## BaPdSi2 [Cmcm, no. 63]
r²SCAN results
reflectivity (450 nm): 35 %
reflectivity (550 nm): 40 %
reflectivity (633 nm): 48 %
reflectivity (650 nm): 49 %

## FeNi12In3 [P4/mmm, no. 123]
r²SCAN results
net magnetic moment μ: 0.5 μ_B/atom

## La2TaNbO8 [C2], +1.6% biaxial strain in the (100) plane
TASK results
remark: doubtful
hole conductivity effective mass (directional harmonic mean): 1.806 m₀

## Hf5Ru6Zn [Immm, no. 71]
r²SCAN results
average atomic basin volume of hafnium from Bader analysis: 12.6 Å³
average atomic basin volume of ruthenium from Bader analysis: 19.9 Å³
average atomic basin volume of zinc from Bader analysis: 12.7 Å³

## BaCaBe2(BO3)2F2 [P-3c1, no. 165]
r²SCAN results
abs(CQ) for Ca: 3.41 MHz
highest nuclear quadrupole resonance frequency of calcium: 0.732 MHz
zz component of the Be electric-field-gradient tensor in its principal axis system: 0.30 ×10²¹ V/m²
EFG asymmetry (Be): 0.00
abs(CQ) for Be: 0.386 MHz
highest nuclear quadrupole resonance frequency of beryllium: 0.193 MHz

## Pb4AsSbBr2 [P2/m]
GGA-PBEsol results
incompressibility: 39 GPa

## Ho2Co2Al [Immm, no. 71]
r²SCAN results
remark: 4f moments left out
logarithmic derivative of the magnetic moment with respect to volume: 3.52
bulk modulus (K): 85.7 GPa

## LaAuSb2 [P4/nmm, no. 129]
r²SCAN results
electron-phonon coupling parameter λep: 0.41
relative contribution of the three lowest phonon branches to λ: 9 %
superconducting Tc: 0.21 K
Tc^aniso: 1.4 K
Tc (McMillan): 0.24 K
critical temperature Tc estimated with the Allen–Dynes equation: 0.25 K
measured: superconducting temperature 0.64 K (in the charge-density-wave state, by resistivity, specific heat and susceptibility)

## Na2Li2SrBi2 [R-3m]
r2SCAN+rVV10 results
ab-plane hole mass: 0.30 m₀
mh* along c: 9.4 m₀

## CsRb2K(TeO3)2 [P321, no. 150]
r²SCAN results
⟨q_Bader⟩(Cs): 0.85 e
⟨q_Bader⟩(Rb): 0.87 e
⟨q_Bader⟩(K): 0.88 e
⟨q_Bader⟩(Te): 2.10 e
⟨q_Bader⟩(O): -1.28 e

## LiAuF2 [R-3m, no. 166]
r²SCAN results
energy offset between the first and second valence bands: 1.20 eV

## BaInGe [P63/mmc]
r²SCAN results
volume-normalised absorption cross-section of a small spherical particle in water over 400–700 nm: 12 μm²/μm³
volume-normalised absorption cross-section of a small spherical particle in water over 700–1350 nm: 8.3 μm²/μm³

## chalcopyrite BeGeN2
PET-OMAD-S (machine-learned potential) results
V/N: 9 Å^3/atom

## L21 ScPd2Ga
r²SCAN results
average atomic basin volume of scandium from Bader analysis: 9.9 Å³
average atomic basin volume of palladium from Bader analysis: 19.5 Å³
average atomic basin volume of gallium from Bader analysis: 14.6 Å³

## VCrIrAl [F-43m]
r²SCAN results
magnetic moment at the V site: -1.13 Bohr magnetons
magnetic moment at the Cr site: 2.01 Bohr magnetons
magnetic moment at the Ir site: 0.10 Bohr magnetons

## Sc2IrAg [P4/mmm, no. 123], In(Ir) defect, 1 out of 8
r²SCAN results
unit-cell edge length a: 4.744 Å
c: 3.261 Å
mean dopant–neighbour distance over the 14 closest atoms: 3.124 Å
volume change per atom: 2.295 %

## Ta3W(100) slab [P4/mmm, no. 123], top layer 2 Ta, then TaW
r²SCAN results
work function: 4.9 eV

## Ag4TeSe2 [P1, no. 1]
r²SCAN results
average electron effective mass: 0.24 m₀

## defect chalcopyrite zinc thiogallate, at the r2SCAN geometry
HSE06 with spin-orbit coupling results
calculated Eg (direct): 3.51 eV

## Li2CN2 [I4/mmm], (100) surface, 5.5 Å film
GGA-PBEsol results
surface energy per unit area: 0.4 J/m^2

## Zr2PdPt5 [Pbam, no. 55]
r²SCAN results
⟨q_Bader⟩(Zr): 1.95 e
⟨q_Bader⟩(Pd): -0.35 e
⟨q_Bader⟩(Pt): -0.71 e

## Sc2HfZrP4 [P2/m, no. 10]
r²SCAN results
rigidity modulus: 80.1 GPa
E: 198 GPa
Poisson ratio: 0.23
mass per unit volume: 5.45 g cm⁻³
bulk modulus (K): 123 GPa
universal anisotropic index: 0.65

## Na3Ag3NiF8 [R-3m, no. 166]
r2SCAN+U results
magnetic moment at the Ni site: 1.74 Bohr magnetons

## HfTaN [P4/nmm, no. 129], Fe(i) defect
r²SCAN results
partial atomic volume of a single added Fe atom: 17.1 Å³
Δμ_tot of the cell upon incorporation of a single Fe atom: 0.00 Bohr magnetons

## NbCoAl [Amm2, no. 38]
r²SCAN results
plasma energy: 1.40 eV
Fermi velocity vF (rms): 1.19 ×10⁵ m/s
ρλ: 32.4 ×10⁻¹⁶ Ω m²
lowest Drude plasma frequency: 1.15 eV
max. plasma freq.: 1.68 eV
best-axis ρλ: 23.6 ×10⁻¹⁶ Ω m²

## LaRh6Si4 [P-6m2, no. 187]
r²SCAN results
La 5d electron count per atom (filled states): 2.2
occupied La 5d band center relative to the Fermi level: -3.14 eV
La 4f electron count per atom (filled states): 0.2
occupied La 4f band center relative to the Fermi level: -2.09 eV
Rh 4d electron count per atom (filled states): 8.4
occupied Rh 4d band center relative to the Fermi level: -2.99 eV

## BaMn2PN [Cmcm]
r²SCAN results
shortest Mn–N distance: 2.02 Å
shortest Mn–P distance: 2.46 Å
shortest Ba–P distance: 3.18 Å

## YFeC2 [P4/nmm, no. 129]
GGA-PBEsol results
electronic density of states near the Fermi level (within about 0.2 eV): 0.510 states/eV per atom
electron spin polarization in an energy window around EF: -47.05 %
highest spin moment of any atom: 0.879 Bohr magnetons
magnetocrystalline anisotropy energy (positive for an easy axis): 0.004 meV per atom
uniaxial magnetocrystalline anisotropy constant Ku (positive for easy axis): 0.060 MJ/m³
atomic orbital magnetic moment (most magnetic element): 0.021 Bohr magnetons

## cubic Au(111)/tetragonal CuAlS2(101)
r2SCAN+rVV10 results
remark: this method failed a lab check: work of separation
work of separation: 1.05 J/m^2

## BaMg5Sb4 [P-3m1, no. 164], p-type carriers
r2SCAN+SOC results
remark: The undoped crystal's own electrons and holes change the coefficient by 10 μV/K or more up to 10¹⁸ per cm³ at 600 K and up to 10¹⁹ at 900 K, and the second set's often at heavier doping and lower temperature too. Those values, of which some even have their sign reversed, hang on the gap, and on giving electrons and holes the same relaxation time. r2SCAN usually makes a gap too narrow. HSE06 gives these bands a gap of 0.65 eV
Seebeck coefficient S at T = 900 K and doping concentration 1e+19 cm⁻³: 313 uV/K
Seebeck coefficient S at T = 900 K and doping concentration 1e+20 cm⁻³: 190 uV/K
Seebeck coefficient S at T = 900 K and doping concentration 1e+21 cm⁻³: 74 uV/K

## calcium orthostannate [Pbam, no. 55], (001) biaxial strain, ε∥ = +3%, ε⊥ = 0
HSE06+BSE results
589 nm refractive index with excitonic contributions included: 2.039

## cubic VN(100)/cubic Co2FeAl(100)
r2SCAN+rVV10 results
work of separation: 4.92 J/m^2
closest atomic contact across the interface: 1.91 Å
ΔΦ (VN relative to Co2FeAl): -0.353 eV